Within r²SCAN, Ba3Zn6Si4TeO20 (space group C2/m) is found to have a low-frequency dielectric constant of 11.7.

monoclinic SrPbSn2Br8 (space group P2/m) was studied in r2SCAN+rVV10, where its density of states effective mass for electrons equals 1.3 m_0, its 300 K effective density of conduction-band states N_C equals 3.8e+19 cm^-3, its spacing of the two lowest CBs equals 0.31 eV, its hole effective mass m_h* equals 0.87 m_0, its DOS effective mass m*_DOS (holes) equals 0.87 m_0 and its hole effective density of states (Nv) at 300 K equals 2.1e+19 cm^-3.

Within r²SCAN, Mn3NiPt4 (space group I4/mmm) is found to have a V/N of 14.3 Å³/atom.

trigonal ZrSn3S7Se (space group P3m1) (+3.38% shear strain between [11-20] and [1-100]) was studied in PET-MAD-S 1.6+D3(BJ) (machine-learned potential), where its E_strained − E_unstrained equals 3.764 meV atom⁻¹ and its tangential stress equals 1.528 GPa.

tetragonal In3N (space group P-4m2) was studied in r²SCAN, where its theoretical density equals 7.06 g/cm3, its formation energy with respect to competing phases equals 119 meV atom⁻¹, its cohesive energy E_c equals 2.93 eV/atom and its total density of states (TDOS) at E_F equals 0.29 per eV per atom.

tetragonal Ta3Ni4 (space group I4/mmm) was studied in r²SCAN, where its average DOS within approximately ±0.2 eV of the Fermi level equals 0.466 states/eV per atom.

Within TASK, trigonal HfRuBr6 (space group P-31m) is found to have a calculated band gap of 1.89 eV.

monoclinic CsBSe3 (space group P2_1/c) was studied in r2SCAN+rVV10, where its V/N equals 28.2 Å³/atom. Experiment gives it a volume of 28.56 Å³/atom (diffraction).

Within r²SCAN, Zn2Ga6Al3 (space group R-3m) is found to have a bulk resistivity times mean free path along the axis where the product is largest of 11.1 ×10⁻¹⁶ Ω m².

Within r²SCAN, tetragonal CuGa3As2Te2 (space group P-4m2) is found to have a temperature coefficient of the band gap at 300 K of -0.27 meV/K, a band gap ZPR of -42 meV, a ΔE_g at 300 K relative to the static-lattice gap of -96 meV, a change in band gap from 0 to 300 K of -54 meV and an orientationally averaged clamped-ion permittivity of 12.20.

Within r²SCAN, Pd12Ag3Al (space group P4/mmm) is found to have a CIELAB lightness of 84, an a* coordinate in CIELAB color space of 0.00, a b* value of 3 and a colour coordinate C* (CIELAB) of 3.

trigonal K2TeO3 (space group P321) was studied in GGA-PBEsol, where its elastic stiffness coefficient c13 equals 10.28 GPa, its elastic stiffness coefficient c33 equals 41.17 GPa, its elastic stiffness coefficient c44 equals 8.11 GPa, its Voigt-Reuss-Hill Poisson ratio ν_VRH equals 0.300, its polycrystalline longitudinal sound velocity equals 3.397 km s⁻¹ and its polycrystalline shear wave velocity equals 1.817 km s⁻¹.

Within r2SCAN with HSE06 band edges, a fluorine self-interstitial (F_i) in orthorhombic BaMgF4 (space group Cmc2_1) is found to have a (+/0) defect level above the top of the valence band of 1.23 eV, a (+/0) defect level below the bottom of the conduction band of 8.08 eV, a (0/−) defect level above the top of the valence band of 2.51 eV and a (0/−) defect level below the bottom of the conduction band of 6.80 eV.

tetragonal BaNd2ZnO5 (space group I4/mcm) was studied in HSE06 with spin-orbit coupling where it matters, over all directions (remark: without spin-orbit coupling), where its average electron effective mass equals 0.75 m_0.

Within r²SCAN, rhombohedral La2SeF4 (space group R-3m) is found to have a La 5d orbital occupancy per atom of 1.1, a mean energy of the filled lanthanum 5d states measured from the valence band edge of -4.14 eV, a La 4f orbital occupancy per atom of 0.2, a mean energy of the filled lanthanum 4f states measured from the valence band edge of -3.49 eV, a Se 4p orbital occupancy per atom of 4.7 and a mean energy of the filled selenium 4p states measured from the valence band edge of -0.92 eV.

Within LDA, Mg5S4Te (space group I-4m2) (+2% biaxial strain in the (001) plane) is found to have a V/N of 24.4 Å³/atom.

Cu3TiO4 (space group C2/m) was studied in r2SCAN+U, where its logarithmic volume derivative of the magnetic moment equals 0.23 and its bulk modulus under hydrostatic loading equals 75.6 GPa.

Within r²SCAN, tetragonal GaTiSbO6 (space group P4_2nm) is found to have a mean on-site interatomic force constant (IFC) for Ga of 248 N/m, a mean on-site interatomic force constant (IFC) for Ti of 313 N/m, a mean on-site interatomic force constant (IFC) for Sb of 568 N/m and a mean on-site interatomic force constant (IFC) for O of 240 N/m.

Within r²SCAN, monoclinic Sc3Cu4Zn2 (space group C2/m) is found to have a V_zz(Zn) of 7.81 ×10²¹ V/m², a η_Q(Zn) of 0.23, a Zn quadrupolar coupling magnitude of 23.0 MHz and a position of the highest-frequency peak in the zinc NQR spectrum of 6.84 MHz.

tetragonal Li6MoN4 (space group P4_2/nmc) was studied in HSE06, where its ε_inf equals 4.60, its refractive index equals 2.14, its refractive index anisotropy (Δn) equals 0.174, its sub-gap reflectivity R equals 0.132 and its electronic polarizability volume equals 14.0 Å³ per formula unit.

Na3PaPu2N6 (space group C2/m) was studied in r2SCAN shifted to the HSE06 gap, where its n_b(589 nm) equals 1.00, its refractive index at 589 nm for light polarized at 37° to a equals 2.28 and its 589 nm refractive index for polarization 48° off the c-axis equals 4.76.

Within LDA, tetragonal Nb2Pt (space group I4/mcm) is found to have an average DOS within approximately ±0.2 eV of the Fermi level of 0.969 states/eV per atom.

orthorhombic ZrTi2Bi (space group Cmcm) was studied in r²SCAN (remark: The state that began with all its spins parallel has moments of quite other sizes, and lies 26 meV per spin above this order in r2SCAN, which is far less than in the model. So its spins don't follow the model, and none of these values can be relied on), where its mean-field ordering temperature equals 438 K, its Curie–Weiss temperature equals -411 K and its maximum spin-wave velocity equals 64 km s⁻¹.

cubic K4U3NbO12 (space group Im-3m) was studied in r2SCAN+U, where its net spin moment equals 0.00 μ_B/atom.